Q: What does dielectric-dependent PBE0 give for the Ta₀.₇Al₀.₃O₁.₈₉N₀.₂₁/4H-SiC interface (remark: a learned potential made the glass)?
A: The computed forbidden gap width of the dielectric is 5.265 eV.

Q: What does r2SCAN give for Mn1 N4 Sr4 (space group P1̄, no. 2)?
A: The electron band mass is 1.70 mₑ.

Task: estimate the HSE06 + spin-orbit coupling result for electrons as charge carriers in Li8 Pb3 (space group R3̄m, no. 166).
Answer: Seebeck coefficient at 900 K and a carrier concentration of 1e+18 cm⁻³ 5 μV/K, Seebeck coefficient at 900 K and a carrier concentration of 1e+19 cm⁻³ 5 μV/K and Seebeck coefficient at 900 K and a carrier concentration of 1e+21 cm⁻³ 7 μV/K

Q: What does r2SCAN+rVV10 give for As1 Ba1 Rh1 (space group P2₁3, no. 198)?
A: The density is 7.09 g cm⁻³, the energy above the lowest-energy combination of other phases is -70 meV/atom, the E_coh is 4.73 eV atom⁻¹ and the N(E_F) is 0.26 per eV per atom.

Q: What does r2SCAN+U give for La2 Ni1 O6 Zn1 (space group C2/m, no. 12)?
A: The band center of the strongest IR absorption is 586 cm⁻¹, the I_IR of the strongest band is 1176 km/mol, the total integrated IR intensity is 8087 km/mol and the highest polar LO phonon frequency is 660 cm⁻¹.

Q: What does r2SCAN give for Ni1 Si1 Sr2 (space group R3m, no. 160)?
A: The hyperbolic bandwidth is 0.35 eV, the chroma C* is 5, the L* is 74.9, the color coordinate a* is 2, the CIELAB yellow-blue coordinate b* is 5 and the smallest eigenvalue of the plasma frequency tensor is 0.83 eV.

Q: What does r2SCAN+D4 give for Hf8Te7 (space group I4mm)?
A: The energy per unit area required to peel a layer from the bulk is 18.7 meV Å⁻² and the exfoliation energy per unit area without the van der Waals term is 7.5 meV Å⁻².

Task: estimate the r2SCAN result for neutral Nb on the Al site (site 3 of 6) in Al6 Nb1 Ni3 Ta2 (space group Cm, no. 8) (36-atom host supercell) (remark: doubtful: a label or description may not fit the structure that was computed).
Answer: mean outward displacement of first-shell atoms from the defect site 0.130 Å

Q: What does HSE06 give for MnPt2Al (space group Cmmm) (+3% biaxial strain in the (010) plane, other dimensions held) (remark: not the ground state)?
A: The density of states within about 0.2 eV of the Fermi energy is 0.218 states/eV per atom, the near-E_F spin polarization is 8.28 % and the highest spin magnetic moment among all atomic sites is 4.390 μ_B.

Q: What does r2SCAN give for Mg6 Pd1 Pt1 (space group R3̄m, no. 166)?
A: The Pd 4d contribution to N(E_F) in states per eV per Pd atom is 0.11 and the Pt 5d contribution to N(E_F) in states per eV per Pt atom is 0.19.

Task: estimate the r2SCAN result for a Mn-for-Si substitution in non-crystalline SiN₁.₃₃₃ (average over sites, Fermi level at the valence band maximum, chemical potentials set to δ-phase manganese and elemental silicon) (remark: the same calculation in HSE06 failed its lab check in oxides; a learned potential made the glass).
Answer: formation energy in charge state +1 3.21 eV, formation energy in charge state 0 3.20 eV, formation energy in charge state -1 4.09 eV and formation energy in charge state -2 6.18 eV

Task: estimate the r2SCAN result for Cl1 Er1 O3 Se1 (space group Pnma, no. 62).
Answer: per-axis rms displacement of Er atoms from equilibrium at 0 K 0.033 Å, per-axis rms displacement of Se atoms from equilibrium at 0 K 0.040 Å, per-axis rms displacement of Cl atoms from equilibrium at 0 K 0.064 Å and per-axis rms displacement of O atoms from equilibrium at 0 K 0.064 Å

Q: What does derived from HSE06, and from the study of self-trapping (r2SCAN, with the carrier's self-interaction removed), with any spin-orbit correction give for O4 Pb1 Ti1 (space group I4₁md, no. 109)?
A: The computed self-trapped electron level above the VBM (any SOC correction included in the gap) is 1.84 eV.

Q: What does HSE06 give for Mg2PN3 (space group Cc)?
A: The computed band-gap energy is 4.74 eV.
Experiment gives Mg2PN3 (Cmc21) an optical gap of 5.0 eV (at an unstated temperature, by diffuse reflectance spectroscopy).

Q: What does r2SCAN give for O4 Rb2 Se1 (space group Pnma, no. 62)?
A: The Fröhlich α (electrons) is 4.54, the E_b (electron polaron) is 133 meV, the conduction-band polaron mass is 1.7 mₑ and the average LO phonon energy is 27 meV.

Task: estimate the r2SCAN+rVV10 result for Ce1 Li3 Pa2 Te6 (space group C2/m, no. 12).
Answer: magnitude of the Ce spin magnetic moment with spin-orbit coupling 1.19 μ_B, magnitude of the Pa spin magnetic moment with spin-orbit coupling 1.28 μ_B and total m_s (with SOC) 4.72 μB per formula unit

Q: What does r2SCAN give for a (102) slab of Ca1 Na1 O4 Sb1 (space group P2₁/c, no. 14)?
A: The surface energy is 0.91 J/m².

Task: estimate the r2SCAN result for P5 Tl1 (space group Pmc2₁, no. 26).
Answer: phonon cut-off frequency ν_max 488 cm⁻¹, average phonon wavenumber 245 cm⁻¹, Debye characteristic temperature from the first moment of the phonon spectrum 470 K, widest gap in the phonon density of states 45 cm⁻¹, zero-point vibrational energy (ZPVE) 45.6 meV/atom and c_V(298 K) 0.359 kJ/(kg K)

Task: estimate the r2SCAN result for Nb3AlC2 (space group P63/mmc).
Answer: bulk modulus B_0 213 GPa

Q: What does r2SCAN + spin-orbit coupling give for electrons in Sr2GeO4 (space group Fddd)?
A: The (PF/τ)_max (300 K) is 2.7 ×10¹⁰ W/(m K² s), the (PF/τ)_max (600 K) is 7.4 ×10¹⁰ W/(m K² s) and the (PF/τ)_max (900 K) is 13 ×10¹⁰ W/(m K² s).

Q: What does MACE-MPA-0 (machine-learned potential) give for KLiSO4 (space group F-43m)?
A: The lowest zone-centre optic mode frequency (negative when imaginary) is -116.7 cm⁻¹.

Q: What does HSE06 give for a P-for-Se substitution in Ge1 In1 Se1 (space group R3̄m, no. 166)?
A: The transition level ε(−/0) measured from the VBM is 0.02 eV and the transition level ε(−/0) measured down from the CBM is 0.72 eV.

Q: What does r2SCAN give for the (20-1) surface of alpha-Hf2O(PO4)2 (space group C2/m) (ending in O over O and P)?
A: The surface energy is 0.79 J/m².

Task: estimate the r2SCAN+rVV10 result for O1 Sb2 Te2 (space group C2/m, no. 12).
Answer: E above hull 50 meV/atom, E_coh 3.21 eV atom⁻¹, density 6.17 g cm⁻³ and energy of formation including the spin-orbit interaction -0.507 eV atom⁻¹